Simulation summary

scheelite SrWO4 [I41/a]
functional: PBE
lattice constant a: 5.487 angstrom
c-axis lattice parameter: 12.13 angstrom
observed: a = 5.419, c = 11.955 Å (scheelite, 303 K, X-ray powder diffraction)

Bi$_3$Mn$_2$O$_7$ [Cmc2$_1$, No. 36]
functional: PBE+U
lattice constant a: 20.44 angstrom
cell parameter along the b axis: 5.851 angstrom
c-axis lattice parameter: 5.833 angstrom

α-Ta$_2$C [P$\bar{3}$m1, No. 164]
functional: PBEsol
lattice constant a: 3.095 angstrom
c-axis lattice parameter: 4.921 angstrom
ρ: 15.21 g/cc
avg. NN distance r$_{NN}$: 2.178 angstrom
avg. distance from Ta to its 3 NNs: 2.178 angstrom
observed: a = 3.091 Å (α, hexagonal), density 15.04 g/cm³ (X-ray)

Sb4As3I3 [C2/m], +2% biaxial strain in the (001) plane
functional: PBE+D3(BJ)
lattice constant a: 21.69 angstrom
cell parameter along the b axis: 4.103 angstrom
c-axis lattice parameter: 6.772 angstrom
ρ: 6.027 g/cc
avg. NN distance r$_{NN}$: 2.815 angstrom
minimum distance from Sb to its nearest neighbors: 2.820 angstrom

NaPF$_6$ [Fm$\bar{3}$m, No. 225]
functional: r²SCAN
remark: doubtful
lattice constant a: 7.712 angstrom
observed: a = 7.61 Å (cubic)

Mo$_7$Ti [Cmmm, No. 65]
functional: r²SCAN
lattice constant a: 6.308 angstrom
cell parameter along the b axis: 8.895 angstrom
c-axis lattice parameter: 4.460 angstrom

rock-salt SrSe
functional: PBEsol
lattice constant a: 6.195 angstrom
ρ: 4.653 g/cc
avg. NN distance r$_{NN}$: 3.098 angstrom
minimum distance from Sr to its nearest neighbors: 3.098 angstrom
maximum distance from Sr to its first-shell neighbors: 3.098 angstrom
observed: a = 6.246 Å (rock salt), density 4.54 g/cm³

Al$_3$CoTaTi [Amm2, No. 38]
functional: PBEsol
lattice constant a: 3.959 angstrom
cell parameter along the b axis: 3.763 angstrom
c-axis lattice parameter: 11.78 angstrom
ρ: 6.980 g/cc
avg. NN distance r$_{NN}$: 2.666 angstrom

rock-salt CaSe, at 4 GPa
functional: PBEsol
lattice constant a: 5.746 angstrom
ρ: 4.168 g/cc
avg. NN distance r$_{NN}$: 2.873 angstrom
minimum distance from Ca to its nearest neighbors: 2.873 angstrom
maximum distance from Ca to its first-shell neighbors: 2.873 angstrom
(V − V$_0$)/V$_0$: -6.481 %
observed: CaSe (Fm-3m) at ambient pressure: density 3.8 g/cm³; CaSe (rocksalt, Fm-3m) at ambient pressure: a = 5.91 Å

Al$_2$NiRu [P4/mmm, No. 123]
functional: PBEsol
lattice constant a: 2.973 angstrom
c-axis lattice parameter: 5.670 angstrom
ρ: 7.082 g/cc
avg. NN distance r$_{NN}$: 2.535 angstrom
shortest interatomic distance d$_{min}$: 2.534 angstrom

thortveitite-type In$_2$Si$_2$O$_7$, +2% (001) biaxial strain
functional: PBEsol
lattice constant a: 6.766 angstrom
cell parameter along the b axis: 8.832 angstrom
c-axis lattice parameter: 4.642 angstrom
ρ: 4.896 g/cc
avg. NN distance r$_{NN}$: 1.729 angstrom
minimum distance from In to its nearest neighbors: 2.139 angstrom
observed: In2Si2O7 (C2/m): a = 6.626, b = 8.604, c = 4.707 Å (single crystal, 300 K, single-crystal X-ray diffraction, on the paper's own axes); unstrained In2Si2O7 (C2/m): density 5112 kg/m³

GaIn$_2$Sb$_3$ [P3m1, No. 156]
functional: PBEsol
lattice constant a: 4.515 angstrom
c-axis lattice parameter: 11.08 angstrom
ρ: 5.642 g/cc
avg. NN distance r$_{NN}$: 2.734 angstrom
shortest interatomic distance d$_{min}$: 2.651 angstrom

Cd$_3$SSe$_2$ [I$\bar{4}$m2, No. 119]
functional: r²SCAN
lattice constant a: 4.283 angstrom
c-axis lattice parameter: 18.13 angstrom

HP3-SiS$_2$, -1.5% (001) biaxial strain
functional: PBEsol
lattice constant a: 5.417 angstrom
c-axis lattice parameter: 8.751 angstrom
ρ: 2.385 g/cc
avg. NN distance r$_{NN}$: 2.140 angstrom
minimum distance from Si to its nearest neighbors: 2.140 angstrom
maximum distance from Si to its first-shell neighbors: 2.140 angstrom
observed: unstrained SiS2 (I-42d): a = 5.42, c = 8.718 Å (diffraction); unstrained SiS2 (orthorhombic, Ibam): density 2.02 g/cm³

InAlP2 [P3m1]
functional: PBEsol
lattice constant a: 3.999 angstrom
c-axis lattice parameter: 6.587 angstrom
ρ: 3.708 g/cc
avg. NN distance r$_{NN}$: 2.412 angstrom
minimum distance from In to its nearest neighbors: 2.499 angstrom
maximum distance from In to its first-shell neighbors: 2.549 angstrom

Co$_4$NbTa [P$\bar{6}$m2, No. 187], +1.2% (0001) biaxial strain
functional: PBEsol
lattice constant a: 4.764 angstrom
c-axis lattice parameter: 7.567 angstrom
ρ: 11.38 g/cc
avg. NN distance r$_{NN}$: 2.476 angstrom
maximum distance from Ta to its first-shell neighbors: 2.913 angstrom
out-of-plane strain ε$_⊥$ for the (0001) orientation: -0.911 %

TiSiC$_2$ [P$\bar{4}$m2, No. 115], -2.4% (110) biaxial strain
functional: PBEsol
lattice constant a: 3.190 angstrom
c-axis lattice parameter: 4.497 angstrom
ρ: 3.633 g/cc
avg. NN distance r$_{NN}$: 1.927 angstrom
minimum distance from C to its nearest neighbors: 1.900 angstrom
maximum distance from C to its first-shell neighbors: 2.005 angstrom

Al$_3$Pt$_2$ [P$\bar{3}$m1, No. 164], at 20 GPa
functional: PBEsol
lattice constant a: 4.063 angstrom
c-axis lattice parameter: 5.037 angstrom
ρ: 10.86 g/cc
avg. NN distance r$_{NN}$: 2.431 angstrom
minimum distance from Al to its nearest neighbors: 2.417 angstrom
maximum distance from Al to its first-shell neighbors: 2.952 angstrom
observed: Al3Pt2 (Ni2Al3 type, P-3m1) at ambient pressure: a = 4.207, c = 5.173 Å (powder XRD with LaB6 standard); Al3Pt2 (phase not stated) at ambient pressure: density 9.862 g/cm³ (phase stable below 1794 K, X-ray)

Cd2STe [P-4m2], +0.75% biaxial strain in the (001) plane
functional: PBEsol
lattice constant a: 4.402 angstrom
c-axis lattice parameter: 6.073 angstrom
ρ: 5.424 g/cc
avg. NN distance r$_{NN}$: 2.626 angstrom
minimum distance from S to its nearest neighbors: 2.573 angstrom
maximum distance from S to its first-shell neighbors: 2.573 angstrom

Cu [Fm-3m]
functional: PBEsol
lattice constant a: 3.568 angstrom
ρ: 9.291 g/cc
avg. NN distance r$_{NN}$: 2.523 angstrom
minimum distance from Cu to its nearest neighbors: 2.523 angstrom
maximum distance from Cu to its first-shell neighbors: 2.523 angstrom
observed: a = 3.6 Å (fcc, 298 K), density 8.96 g/cm³ (fc cubic, 293 K)

NiLaBN [P4/nmm, No. 129]
functional: PBEsol
lattice constant a: 3.705 angstrom
c-axis lattice parameter: 7.370 angstrom
ρ: 7.303 g/cc
avg. NN distance r$_{NN}$: 1.880 angstrom
observed: a = 3.73 Å

ScAlN2 [P3m1]
functional: PBE
lattice constant a: 3.340 angstrom
c-axis lattice parameter: 5.210 angstrom

ZnHg$_2$Te$_3$ [Imm2, No. 44]
functional: r²SCAN
lattice constant a: 4.528 angstrom
cell parameter along the b axis: 13.59 angstrom
c-axis lattice parameter: 6.432 angstrom
ρ: 7.128 g/cc
avg. NN distance r$_{NN}$: 2.714 angstrom
shortest interatomic distance d$_{min}$: 2.644 angstrom

perovskite MgKF$_3$
functional: r²SCAN
lattice constant a: 3.970 angstrom
ρ: 3.194 g/cc
avg. NN distance r$_{NN}$: 2.150 angstrom
avg. distance from Mg to its 6 NNs: 1.985 angstrom
observed: a = 3.98 Å (perovskite), density 3.15 g/cm³ (perovskite)

AlGaAs$_2$ [P3m1, No. 156]
functional: PBEsol
lattice constant a: 4.001 angstrom
c-axis lattice parameter: 6.577 angstrom
ρ: 4.489 g/cc
avg. NN distance r$_{NN}$: 2.453 angstrom
avg. distance from As to its 4 NNs: 2.456 angstrom

RuO2 [P42/mnm]
functional: PBEsol
lattice constant a: 4.466 angstrom
c-axis lattice parameter: 3.094 angstrom
ρ: 7.161 g/cc
avg. NN distance r$_{NN}$: 1.933 angstrom
observed: a = 4.51, c = 3.11 Å (tetragonal), density 7 g/cm³

CuSe [Cmcm, No. 63], -1.6% (001) biaxial strain
functional: PBEsol
lattice constant a: 3.801 angstrom
cell parameter along the b axis: 6.896 angstrom
c-axis lattice parameter: 16.96 angstrom
ρ: 6.387 g/cc
avg. NN distance r$_{NN}$: 2.312 angstrom
minimum distance from Se to its nearest neighbors: 2.233 angstrom
observed: unstrained CuSe (P63/mmc): density 5.99 g/cm³ (298 K)

γ-P$_3$N$_5$ [Imm2, No. 44], -2.4% (001) biaxial strain
functional: PBEsol
lattice constant a: 2.555 angstrom
cell parameter along the b axis: 12.60 angstrom
c-axis lattice parameter: 4.444 angstrom
ρ: 3.781 g/cc
avg. NN distance r$_{NN}$: 1.663 angstrom
minimum distance from N to its nearest neighbors: 1.572 angstrom
observed: P3N5 (Imm2): a = 2.613 Å (powder XRD, on the paper's own axes); unstrained P3N5 (γ, Imm2): density 3.65 g/cm³

Au$_2$Ba [P6/mmm, No. 191]
functional: PBEsol
lattice constant a: 4.789 angstrom
ρ: 10.85 g/cc
avg. NN distance r$_{NN}$: 2.990 angstrom
observed: a = 4.804, c = 4.119 Å (diffraction)

FeNaF$_3$ [Cmcm, No. 63]
functional: PBE
lattice constant a: 3.151 angstrom
cell parameter along the b axis: 10.44 angstrom
c-axis lattice parameter: 7.470 angstrom
ρ: 3.673 g/cc
avg. NN distance r$_{NN}$: 2.140 angstrom
shortest interatomic distance d$_{min}$: 2.062 angstrom
observed: a = 3.138, b = 10.209, c = 7.459 Å (on the paper's own axes)

SnSi$_3$ [Fmm2, No. 42], -0.5% (001) biaxial strain
functional: r²SCAN
lattice constant a: 4.004 angstrom
cell parameter along the b axis: 9.592 angstrom
c-axis lattice parameter: 10.22 angstrom
ρ: 3.436 g/cc
avg. NN distance r$_{NN}$: 2.414 angstrom
minimum distance from Si to its nearest neighbors: 2.370 angstrom

ZnMgSSe [P3m1, No. 156], -1% (0001) biaxial strain
functional: PBEsol
lattice constant a: 3.928 angstrom
c-axis lattice parameter: 6.620 angstrom
ρ: 3.767 g/cc
avg. NN distance r$_{NN}$: 2.408 angstrom
minimum distance from Se to its nearest neighbors: 2.432 angstrom
maximum distance from Se to its first-shell neighbors: 2.492 angstrom